{"compound": "La6CoTe2", "space_group": "P-62m, No. 189", "method": "r2SCAN+rVV10", "d ln M/d ln V": 4.96, "K [GPa]": 50.3}
{"compound": "K2HfBr5Cl", "space_group": "I4mm, No. 107", "method": "r2SCAN+rVV10", "electric field gradient Vzz at K [×10²¹ V/m²]": 0.21, "(Vxx − Vyy)/Vzz at the K site": 0.14, "unsigned quadrupole coupling constant (QCC) of K [MHz]": 0.302, "highest-frequency K NQR line [MHz]": 0.151, "electric field gradient Vzz at Hf [×10²¹ V/m²]": -7.01, "(Vxx − Vyy)/Vzz at the Hf site": 0.00}
{"compound": "Ti2TaAl9", "space_group": "Fmmm, No. 69", "method": "r²SCAN", "electron-phonon resistivity at 300 K [μΩ cm]": 13.9}
{"compound": "defect chalcopyrite zinc indium selenide", "method": "r2SCAN+D3(BJ)", "computed smallest direct gap [eV]": 1.521, "experiment": "smallest direct gap = 1.82 eV (thiogallate, 300 K, optical)"}
{"compound": "CuAlOSe", "space_group": "P4/nmm", "method": "r²SCAN", "V/N [Å^3/atom]": 13.6}
{"compound": "Sr4Au2N", "space_group": "I4/mmm, No. 139", "method": "r²SCAN", "E_f [eV per atom]": -0.69}
{"compound": "Ag2MnTeO6", "space_group": "R3, No. 146", "method": "r2SCAN+U shifted to the HSE06 gap", "n(E ⊥ c) at 589 nm": 2.55, "RI at 589 nm (along c)": 2.51}
{"compound": "Mg2TaN3", "space_group": "C2/m, No. 12", "system": "magnesium on the tantalum site (MgTa), in the growth limit that most favours this defect", "method": "r2SCAN with HSE06 band edges", "remark": "further charges may be stable", "formation energy (EF = Eg/2) [eV]": 1.34}
{"compound": "ScNi2IrB", "space_group": "P4/mmm, No. 123", "method": "r²SCAN", "Sc 3d contribution to N(EF) in states per eV per Sc atom": 0.20, "Ni 3d contribution to N(EF) in states per eV per Ni atom": 0.46, "Ir 5d contribution to N(EF) in states per eV per Ir atom": 0.32, "B 2p contribution to N(EF) in states per eV per B atom": 0.25}
{"compound": "1T-palladium diselenide", "space_group": "P-3m1, No. 164", "system": "+0.75% shear deformation between [0001] and [1-100]", "method": "HSE", "minimum optical phonon frequency ω_min at the Γ point (imaginary modes negative) [1/cm]": 146.3}
{"compound": "Ti3SeBr4Cl3", "space_group": "P3, No. 143", "method": "r2SCAN+U+rVV10", "m(Ti) [μB]": 0.84}
{"compound": "Hf2AsTe2", "space_group": "R-3m", "method": "r2SCAN+D4", "K0 [GPa]": 38}
{"compound": "ReAl", "space_group": "P4/nmm", "method": "r²SCAN", "theoretical density [g/cm³]": 12.58, "energy relative to competing phases [meV/atom]": -27, "atomization energy per atom [eV per atom]": 5.86, "DOS(EF) [per eV per atom]": 0.15}
{"compound": "Sr3Ti2VO8", "space_group": "P-3m1, No. 164", "method": "HSE", "largest sphere-integrated V moment magnitude [μB]": 2.12}
{"compound": "WGe2 (tungsten digermanide)", "space_group": "I4/mmm, No. 139", "system": "ε_[110] = +0.5%, uniaxial", "method": "SCAN", "mean density of states in a window of roughly ±0.2 eV centred on EF [states/eV per atom]": 0.176, "mean Fermi speed [10⁵ m/s]": 4.765}
{"compound": "Ca2ZrO4", "space_group": "Pbam, No. 55", "system": "calcium vacancy (VCa)", "method": "r2SCAN with HSE06 band edges", "remark": "further charges may be stable", "(1-/2-) CTL above the VBM [eV]": 1.20, "(1-/2-) CTL below the CBM [eV]": 4.27}
{"compound": "P4O7S", "space_group": "P-1, No. 2", "method": "r2SCAN+rVV10", "electron effective mass m* [mₑ]": 1.80}
{"compound": "C14 HfFe2", "space_group": "P63/mmc", "method": "r²SCAN", "computed band gap including spin-orbit coupling [eV]": 0.00}
{"compound": "Na3Rh(NO2)6 (sodium hexanitrorhodate(III))", "space_group": "R-3m, No. 166", "method": "r²SCAN", "V/N [Å^3/atom]": 12.2, "experiment": "volume = 12.32 Å³/atom (diffraction)"}
{"compound": "RbBS2", "space_group": "R-3c, No. 167", "method": "r2SCAN+rVV10", "K0 [GPa]": 19}
{"compound": "TiSiC2", "space_group": "P63mc, No. 186", "system": "ε_[11-20] = +0.75%, uniaxial", "method": "MACE-MPA-0 (machine-learned potential)", "V/N [Å^3/atom]": 11.9}
{"compound": "C14H12N2Te4", "space_group": "P-1, No. 2", "system": "at 2 GPa", "method": "r2SCAN+D3(BJ)", "mean density of states in a window of roughly ±0.4 eV centred on EF [states/eV per atom]": 0.086}
{"compound": "La2NiCuC", "space_group": "P4/mmm, No. 123", "method": "r²SCAN", "La 5d contribution to N(EF) in states per eV per La atom": 1.05, "La 4f contribution to N(EF) in states per eV per La atom": 0.11, "Ni 3d contribution to N(EF) in states per eV per Ni atom": 0.72, "Cu 3d contribution to N(EF) in states per eV per Cu atom": 0.11, "C 2p contribution to N(EF) in states per eV per C atom": 0.30}
{"compound": "CaCuSn2", "space_group": "Cmcm, No. 63", "method": "r²SCAN", "E_f [eV per atom]": -0.34}
{"compound": "AuAsO4", "space_group": "C2/c, No. 15", "system": "chlorine-on-oxygen substitution (ClO), Wyckoff position 8f (0.02, 0.23, 0.07)", "method": "r2SCAN with HSE06 band edges", "remark": "further charges may be stable", "(1+/0) CTL above the VBM [eV]": 2.23, "(1+/0) CTL below the CBM [eV]": 1.48, "(0/1-) CTL above the VBM [eV]": 3.25, "(0/1-) CTL below the CBM [eV]": 0.47}
{"compound": "ScTiIn", "space_group": "Cmcm, No. 63", "method": "r²SCAN", "per-atom electron population of the occupied In(5p) states": 2.7, "EF-referenced center of mass of the occupied In 5p partial DOS [eV]": -2.14}
{"compound": "Hf2TaC2N (11-20) surface", "space_group": "P3m1, No. 156", "system": "8.0 Å slab", "method": "optB88-vdW", "workfunction [eV]": 3.75}
{"compound": "β-MnO2", "space_group": "P42/mnm", "method": "r2SCAN+U", "energy separation to the next valence band of the same spin [eV]": 0.45}
{"compound": "Ba2Zn2P2O", "space_group": "C2/m, No. 12", "method": "r²SCAN", "formation energy relative to the convex hull [meV/atom]": 15, "atomization energy per atom [eV per atom]": 3.78, "theoretical density [g/cm³]": 5.33}
{"compound": "Dy3GaO6", "space_group": "Cmc21, No. 36", "method": "r²SCAN", "remark": "4f levels left out", "formation energy relative to the convex hull [meV/atom]": 0.0, "theoretical density [g/cm³]": 8.23}
{"compound": "BaCaMgAsP", "space_group": "Cmc21, No. 36", "system": "300 K", "method": "r2SCAN+rVV10", "lattice thermal conductivity along the a axis within a single 100 nm grain [W/m·K]": 2.6, "b-axis κph within one 100 nm crystallite [W/m·K]": 1.2, "intragrain lattice thermal conductivity along c for a grain size of 100 nm [W/m·K]": 1.9}
{"compound": "ScP3O9", "space_group": "Cc", "method": "r²SCAN", "E_f [eV per atom]": -2.68}